Simulation summary

With DFT-r2SCAN, we obtain for PdTiGe (#186) an average volume per atom of 15.9 Å3/atom. Experiment gives PdTiGe (P-62m) a volume of 15.52 Å³/atom (293 K, diffraction).
With SevenNet-l3i5 (machine-learned potential), we obtain for PtCu$_{4}$Hf (#216) a lowest zone-center optical phonon frequency (negative if imaginary) of 46.87 cm-1.